Simulation summary

Na3Tl3CrBr8 (#12)
functional: r2SCAN+U+rVV10
main component Vzz of the EFG tensor at Cr: -7.41 ×10²¹ V/m²
quadrupole asymmetry parameter for chromium: 0.02
unsigned quadrupole coupling constant (QCC) of Cr: 26.9 MHz
highest Cr NQR frequency: 13.4 MHz

La3ZnAl2 (#123)
functional: r2SCAN
La 5d projected DOS at the Fermi level (states/eV per La atom): 0.78
La 4f projected DOS at the Fermi level (states/eV per La atom): 0.11
Zn 3d projected DOS at the Fermi level (states/eV per Zn atom): 0.014
Al 3p projected DOS at the Fermi level (states/eV per Al atom): 0.44

CaInSe2 (#123)
functional: r2SCAN+rVV10
interband contribution to ε2 at 3 eV: 9.6
interband contribution to ε2 at 5 eV: 6.7

Sr4Ta6O19 (#197)
functional: r2SCAN+rVV10
E_f: -3.27 eV per atom

YRhGe (#62)
functional: r2SCAN
E_f: -1.06 eV per atom

Sn2Se2S (#71)
functional: r2SCAN+rVV10
shear modulus μ: 22.1 GPa
Young's modulus: 55.1 GPa
Poisson's ratio ν: 0.25
density: 5.56 g/cc
K: 34.7 GPa
universal anisotropy index A^U: 1.6

SrMg2P2 (P-3m1)
functional: r2SCAN
bulk modulus B0: 58 GPa

Ir3Cu (#47)
functional: HSE06
E_f: 0.12 eV per atom

film of Mg on 6H-SiC(0001)
functional: r2SCAN with HSE06 band edges
remark: this method failed its lab check
Schottky barrier Φn: 0.78 eV
Schottky barrier Φp: 2.13 eV
measured: Mg on SiC (6H): Schottky barrier for electrons 0.3 eV ((0001) face, n-type, Si-face, as-deposited contact)

Sn3Pb5O12 (#1)
functional: r2SCAN
density: 8.838 g/cc
mean nearest-neighbour distance: 2.120 angstrom
lattice parameter a: 5.545 angstrom
b lattice parameter: 7.531 angstrom
c-axis lattice parameter: 7.752 angstrom
average distance from Pb to its 6 nearest neighbors: 2.468 angstrom

Cu2GaAsSe4 (#82)
functional: PBEsol
E_f: -0.20 eV per atom

Pb3ZrTi2O9 (#8), O vacancy, site 2a at 0.12 0 0.66, in the growth that favours it most
functional: r2SCAN with HSE06 band edges
remark: further charges may be stable
formation energy E_f of the defect with charge +2 for a Fermi level at the top of the valence band: -2.37 eV
formation energy E_f of the defect with charge +1 for a Fermi level at the top of the valence band: 0.38 eV
formation energy E_f of the defect with charge 0 for a Fermi level at the top of the valence band: 3.05 eV

IrO2 (P42/mnm), -2.4% biaxial strain in the (110) plane
functional: PBEsol
λep: 0.161
electronic mean free path at T = 300 K: 16.45 nm

trigonal Si3N4(10-10) contacted by Cu3Au-type NbIr3(110)
functional: r2SCAN+rVV10 with HSE06 band edges
remark: this method failed a lab check: a barrier's change between two metals on one substrate
Schottky barrier Φn: 3.60 eV
Schottky barrier Φp: 2.54 eV

La2Pd3Al4Si (#115)
functional: r2SCAN
interband contribution to ε2 at 3 eV: 8.0
interband contribution to ε2 at 5 eV: 7.7

Bi2TeSe2 (#160)
functional: r2SCAN + spin-orbit coupling
remark: The undoped crystal's own electrons and holes change the coefficient by 10 μV/K or more up to 10¹⁸ per cm³ at 300 K, up to 10¹⁹ at 600 K and up to 10²⁰ at 900 K, and the second set's often at heavier doping and lower temperature too. Those values, of which some even have their sign reversed, hang on the gap, and on giving electrons and holes the same relaxation time. r2SCAN usually makes a gap too narrow. HSE06 gives these bands a gap of 0.05 eV
intrinsic electrical conductivity divided by the relaxation time at 300 K: 0.23 ×10¹⁸ per Ω m s
intrinsic electrical conductivity divided by the relaxation time at 600 K: 1.3 ×10¹⁸ per Ω m s
intrinsic electrical conductivity divided by the relaxation time at 900 K: 3.3 ×10¹⁸ per Ω m s

CaLa3Rh2Si6 (P6/mmm)
functional: r2SCAN
unscreened plasma frequency: 2.75 eV
Fermi velocity vF (rms): 4.29 ×10⁵ m/s
interconnect figure of merit ρλ: 29.8 ×10⁻¹⁶ Ω m²
smallest principal plasma frequency: 2.72 eV
ħω_p (max): 2.82 eV
ρ × λ (best axis): 24.6 ×10⁻¹⁶ Ω m²

Ni4Cu2Zn (#12)
functional: r2SCAN
electron occupation of the 3d subshell per nickel atom: 8.9
occupied Ni 3d band center relative to the Fermi level: -1.79 eV
electron occupation of the 3d subshell per copper atom: 9.8
occupied Cu 3d band center relative to the Fermi level: -3.09 eV
electron occupation of the 3d subshell per zinc atom: 10
occupied Zn 3d band center relative to the Fermi level: -7.44 eV

TiCu2Al (#221)
functional: EAM (force field)
volume per atom: 14.5 Å^3/atom
measured: TiCu2Al (Fm-3m): volume 13.66 Å³/atom (diffraction)

BaHfN2(100) (#129), terminated by BaHfN2 over BaHfN2
functional: r2SCAN
Δz of surface Ba (positive away from the slab center): -0.06 angstrom
Δz of surface Hf (positive away from the slab center): -0.12 angstrom

a-Hf-Al-Nb-O (cation ratio Hf:Al:Nb = 53:39:8)
functional: r2SCAN
remark: a learned potential made the glass
total dielectric constant (electronic + ionic): 14.938

Na2CuZnF6 (#14)
functional: r2SCAN
ΔE_hull: 14 meV per atom
E_coh per atom: 3.81 eV per atom
density: 4.14 g/cc

AgCuIn2Te2Se2 (#5)
functional: GW (G0W0 from HSE06)
quasiparticle weight at the valence band maximum: 0.75
QP renormalization factor Z_CBM: 0.79

Fm-3m SrCl2(111) on P63/mmc MoS2(0001)
functional: r2SCAN+rVV10
interface separation energy: 0.198 J/m^2
minimum distance across the interface d_min: 3.36 angstrom
dipole potential step across the interface: -0.0219 eV

BaCuCrF7 (#9)
functional: r2SCAN+U
ΔE_hull: 13 meV per atom
density: 4.93 g/cc

TiCrAs (P-62m), (11-21) surface
functional: RPBE
E_ads(N) from RPBE: -1.74 eV

YWN3 (#11), W vacancy
functional: r2SCAN with HSE06 band edges
acceptor ionization energy (0/-): 1.99 eV
transition level ε(0/-) measured down from the CBM: 0.39 eV

CdZn2SeTe2 (#156), +0.75% uniaxial strain along [11-20]
functional: WC
strain-induced change in total energy: 0.270 meV per atom
tension-positive uniaxial stress: 0.389 GPa

Fr2ZnTe2 (#15), Bi at the Te position, 1 in 12
functional: N12
substitution energy E_sub: 2.26 eV

SbSiTe3 (#148)
functional: HSE06 + spin-orbit coupling
intrinsic Saa(600 K): -410 μV/K
intrinsic Saa(900 K): -226 μV/K
Seebeck coefficient along c at zero doping and T = 600 K: 326 μV/K
Seebeck coefficient along c at zero doping and T = 900 K: 238 μV/K

BaCl2·H2O (#62), S at the Cl position, site 4c at 0.38 0.25 0.83
functional: r2SCAN with HSE06 band edges
remark: further charges may be stable
transition level ε(3+/+) measured from the VBM: 0.68 eV
transition level ε(3+/+) measured down from the CBM: 5.94 eV
transition level ε(+/0) measured from the VBM: 2.16 eV
donor ionization energy (+/0): 4.46 eV
acceptor ionization energy (0/-): 2.43 eV
transition level ε(0/-) measured down from the CBM: 4.19 eV

BiPS4 (Ibca), Bi vacancy, site 8e at 0 0.25 0.36, in the growth that favours it most
functional: r2SCAN+rVV10 with HSE06 band edges
remark: further charges may be stable
formation energy E_f of the defect with charge +3 for a Fermi level at the top of the valence band: -0.79 eV
formation energy E_f of the defect with charge +2 for a Fermi level at the top of the valence band: -0.25 eV
formation energy E_f of the defect with charge +1 for a Fermi level at the top of the valence band: 0.21 eV
formation energy E_f of the defect with charge 0 for a Fermi level at the top of the valence band: 1.68 eV
formation energy E_f of the defect with charge -1 for a Fermi level at the top of the valence band: 2.62 eV
formation energy E_f of the defect with charge -3 for a Fermi level at the top of the valence band: 4.68 eV